With DFT-PBEsol, we obtain for ordered Ga0.5Al0.5Sb in #115 (+1.2% isotropic strain within the (001) plane) a bulk modulus of 50 GPa.
With DFT (r2SCAN), we obtain for LiMgMn2Ni4 in #123 an E_f of -0.14 eV per atom.
With SCAN, we obtain for ScBiAl2O6 in R3 a CBM effective mass of 0.61 m0.
Calculations on Ni2In-type dimagnesium stannide in #194 with PET-OMAD-S (machine-learned potential) yield a lowest q = 0 optical phonon frequency ν_opt (minus sign if imaginary) of 56.03 cm^-1.
Calculations on fluorite-type strontium dichloride (uniaxial strain ∥ [111]: -3%) with PET-OMat-S (machine-learned potential) yield a κl,avg (300 K) of 1.888 W m⁻¹ K⁻¹, a lattice thermal conductivity perpendicular to the c axis at room temperature of 1.790 W m⁻¹ K⁻¹, a c-axis lattice thermal conductivity at room temperature of 2.084 W m⁻¹ K⁻¹ and an average lattice thermal conductivity of the isotopically pure crystal at room temperature of 1.896 W m⁻¹ K⁻¹. As measured, unstrained SrCl2 (Fm-3m) has a thermal conductivity of 2.3 W/(m K) (300 K) and a thermal conductivity of 2.11 W/(m K) (ceramic, 300 K, hot-pressed, impure, corrected for 3 vol% TiO2 opacifier).
With DFT-PBEsol, we obtain for D022 titanium trialuminide (-0.75% isotropic strain within the (001) plane) a bulk resistivity at room temperature of 9.2 uOhm cm. Measurements on TiAl3 (I4/mmm) find a resistivity of 20 μΩ cm (film, approximate value).
With r2SCAN+rVV10, we obtain for 2H-LiTaS2 a magnetic moment of 0.00 μ_B/atom.
Calculations on Zr4PdZn in #65 with DFT (r2SCAN) yield a volumetric mass density of 7.33 g/cm3, an E_compound − E_competing phases of 17 meV per atom, a cohesive energy (E_coh) of 5.06 eV per atom and a DOS at the Fermi level of 0.49 per eV per atom.
With DFT (r2SCAN), we obtain for Ga3AlN2P2 in #8 a calculated band-gap energy of 0.68 eV.
With r2SCAN+rVV10, we obtain for Ta3Au7Cd6 in #123 a volume per atom of 18.3 A^3/atom.
With DFT (r2SCAN), we obtain for RhPSe in #198 an E_f of -0.74 eV per atom.
Calculations on Ag2ZnGe in #216 with BLYP yield a density of states N(E) averaged over approximately EF ± 0.2 eV of 0.395 states/eV per atom and a mean Fermi velocity ⟨vF⟩ of 8.612 10⁵ m/s.
Calculations on stannous monofluorophosphate in #14 with an optimally tuned hybrid with spin-orbit coupling yield a calculated band-gap energy of 6.15 eV.
Calculations on HfTeO5 in #2 with r2SCAN+D3 yield a magnetic moment of 0.00 μ_B/atom.
Calculations on Ca4AsPO in #107 ((1+1) SL) with DFT-PBEsol yield a volume per atom of 21.7 A^3/atom.
With DFT-PBEsol, we obtain for PbAs2O6 in #162 (at the lattice parameters of PbSb2O6) a lowest q = 0 optical phonon frequency ν_opt (minus sign if imaginary) of 42.23 cm^-1.
Calculations on B2 ScRu in #221 with AM05 yield a volume per atom of 15.9 A^3/atom. Measurements on it find a volume of 16.43 Å³/atom (diffraction).
With DFT (r2SCAN), we obtain for Mo in Im-3m (at 10 GPa) a bulk resistivity at room temperature of 4.7 uOhm cm. As measured, Mo (Im-3m) at ambient pressure has a resistivity of 5 μΩ cm (bulk).
With DFT-PBEsol, we obtain for AlPN2 in P-4m2 (remark: without LO-TO splitting) a highest optical phonon frequency at Γ of 584 cm^-1.
Calculations on CdGe2O5 in C2/c with DFT (r2SCAN) yield a magnetic moment of 0.00 μ_B/atom.
With DFT (r2SCAN), we obtain for ZnMn2(BO3)2 in P21212 a largest local moment of 4.19 μB, a μ_0M_s of 0.00 T and a FM stabilisation energy against the most favourable competing order of -23 meV per magnetic atom.
With DFT (r2SCAN), we obtain for Mg2PtTe2I4 in #164 (remark: or more) an electron effective mass in the heaviest direction of 50 m0.
With GW (G0W0 from PBE), we obtain for InGaAlP3 in #156 (uniaxial strain ∥ [0001]: +1.6%) a calculated band-gap energy of 1.80 eV.
With DFT-PBEsol, we obtain for NiCu2Zn in #123 (under 3 GPa pressure) a density of states N(E) averaged over approximately EF ± 0.2 eV of 0.275 states/eV per atom, a mean Fermi velocity ⟨vF⟩ of 6.416 10⁵ m/s, a directionally averaged bare plasma frequency of 5.950 eV, a basal-plane Drude plasma energy ħω_p of 6.566 eV, a free-carrier plasma energy in the c direction of 4.469 eV and a directionally averaged resistivity–mean free path product of 11.16 10⁻¹⁶ Ω m².